Computed values

Crystal	Symmetry	Case	observed	Functional	Remark	Result
niobium selenide Nb3Se5	P1	-	-	HSE06	-	theoretical bandgap energy 0.00 eV
Cu2CdSnTeSe3	Cm	Cu vacancy	-	r2SCAN+rVV10 with HSE06 band edges	-	charge-state transition level (-/0) referenced to the VBM 0.04 eV; charge-state transition level (-/0) under the CBM 0.56 eV
4H-ZnS	P63mc	-	-	r²SCAN	signs depend on the cell's orientation	Pockels coefficient r33 -2.03 pm/V; Pockels coefficient r13 0.96 pm/V; Pockels coefficient r51 0.96 pm/V
orthorhombic BaTiO3	-	gold in an interstitial position	-	r2SCAN, against HSE06's band edges	-	deepest defect transition level, from the nearer of the VBM and CBM 1.37 eV
zinc manganese oxide Zn2Mn3O8	P63mc	-	-	r2SCAN+U and HSE06	-	second-order elastic constant C11 343 GPa; second-order elastic constant C12 130 GPa; second-order elastic constant C13 106 GPa; second-order elastic constant C33 208 GPa; second-order elastic constant C44 43.0 GPa
calcium manganese arsenide Ca2MnAs2	Cmc21	-	-	HSE06	-	high-frequency relative permittivity 8.20; refractive index 2.86; double refraction 0.067; sub-bandgap reflectance 0.233; electronic part of the polarisability (α_el) 20.6 Å³ per formula unit
lutetium bismuth oxide LuBiO3	C2/c	nitrogen dopant on an oxygen site, 8f site, fractional coordinates 0.08, 0.17, 0.08	-	r2SCAN with HSE06 band edges	-	number of unpaired electrons in the +1 charge state 0.00; number of unpaired electrons in the 0 charge state 1; number of unpaired electrons in the -1 charge state 0.00
Ga3Al3PSb5	Pmm2	tin dopant on an antimony site (site 4 of 5), on 1 of 10 sublattice sites	-	r²SCAN	-	a-axis length 4.261 angstrom; b-axis lattice constant 4.231 angstrom; cell parameter along the c axis 18.39 angstrom; average of the 4 shortest interatomic distances from the doping site 2.647 angstrom; relative change in volume per atom 0.067 %
RuRh2Co intermetallic	R-3m	-	-	r²SCAN	-	N(E) within ~0.2 eV of E_F 1.113 states/eV per atom; average v_F 4.478 10⁵ m/s; DOS spin polarization near E_F -19.29 %; shear modulus (VRH average) 86.41 GPa; Young's modulus (Voigt–Reuss–Hill average) 233.5 GPa; second-order elastic constant C11 485.9 GPa
thallium copper hafnium selenide TlCuHfSe3	Cmcm	-	-	r²SCAN	-	average volume per atom 23.9 A^3/atom
BaIn7Sn5 intermetallic	Imm2	-	-	r²SCAN	-	product of resistivity and electron mean free path along the least favourable axis 24.3 ×10⁻¹⁶ Ω m²
rubidium titanium fluoride Rb5Ti2F12	P1	-	-	r2SCAN+U	-	energy above hull (E_hull) 35 meV/atom; crystal density 3.41 g/cm^3
(101)-oriented BaCuSF surface	P4/nmm	terminated by S over CuF, from the bulk band edges	-	r²SCAN	-	conduction band minimum below the vacuum level 1.90 eV
NbSe2Cl2	P-1	electrons in the conduction band	-	HSE06 with spin–orbit coupling	-	absolute Seebeck coefficient S(T = 900 K) at doping level N = 1e+18 cm⁻³ -751 uV/K; absolute Seebeck coefficient S(T = 900 K) at doping level N = 1e+19 cm⁻³ -552 uV/K; absolute Seebeck coefficient S(T = 900 K) at doping level N = 1e+20 cm⁻³ -354 uV/K; absolute Seebeck coefficient S(T = 900 K) at doping level N = 1e+21 cm⁻³ -152 uV/K
rubidium yttrium neptunium sulfide Rb4Y3NpS8	R-3m	-	-	r2SCAN+rVV10 shifted to the HSE06 gap	-	theoretical absorption onset energy minus bandgap 0.05 eV; direct absorption onset at α = 10 μm⁻¹ 4.34 eV; α_dir(589 nm) 3.0 per μm; η_max of an ideal 0.5 μm thick solar cell (direct transitions only) 23.5 %
zinc selenide ZnSe	-	complex formed by hydrogen in an interstitial position and a zinc monovacancy	-	HSE06	the host may rearrange around v_Zn–H_i(+1)	binding energy E_b (energy cost of separating the pair) for V_Zn^{×} + H_i^{•} ⇌ (V_Zn-H_i)^{•} 1.19 eV
MgVSiO5	P1	-	-	r2SCAN+U	-	G 73.2 GPa; Young's modulus 185 GPa; Poisson's ratio 0.26; crystal density 3.69 g/cm^3; bulk modulus (K) 117 GPa; universal anisotropy factor A_U 0.98
silver scandium tin sulfide AgScSnS4	Imma	(001) facet, terminated by Ag over 2 S, from the bulk band edges	-	HSE06	-	surface ionization potential 5.98 eV
(10-10)-oriented CsSb(PO4)2 surface	P-3	terminated by O (out of PO2) over PO (out of PO2) and O, from the bulk band edges	-	HSE06	-	conduction band minimum below the vacuum level 4.03 eV
FePdPtCu intermetallic	I-4m2	-	-	r²SCAN	-	net magnetization 1.00 μB per atom
cubic antiperovskite Ni3ZnN	-	-	-	r²SCAN	-	PDOS(E_F) of nickel 3d orbitals per eV per atom of Ni 0.59; PDOS(E_F) of zinc 3d orbitals per eV per atom of Zn 0.003; PDOS(E_F) of nitrogen 2p orbitals per eV per atom of N 0.40
barium sulfide Ba2S3	I41md	electrons in the conduction band	-	r2SCAN with spin–orbit coupling	-	peak τ-scaled power factor σS²/τ at 300 K 46 ×10¹⁰ W/(m K² s); peak τ-scaled power factor σS²/τ at 600 K 72 ×10¹⁰ W/(m K² s); peak τ-scaled power factor σS²/τ at 900 K 90 ×10¹⁰ W/(m K² s)
CuAl intermetallic	P21/m	-	CuAl (C2/m): resistivity 8.7 μΩ cm (295 K)	r²SCAN	-	electron-phonon resistivity at 300 K 6.8 uOhm cm
PbCd4Se5	I4/mmm	-	-	r²SCAN	-	average volume per atom 24.4 A^3/atom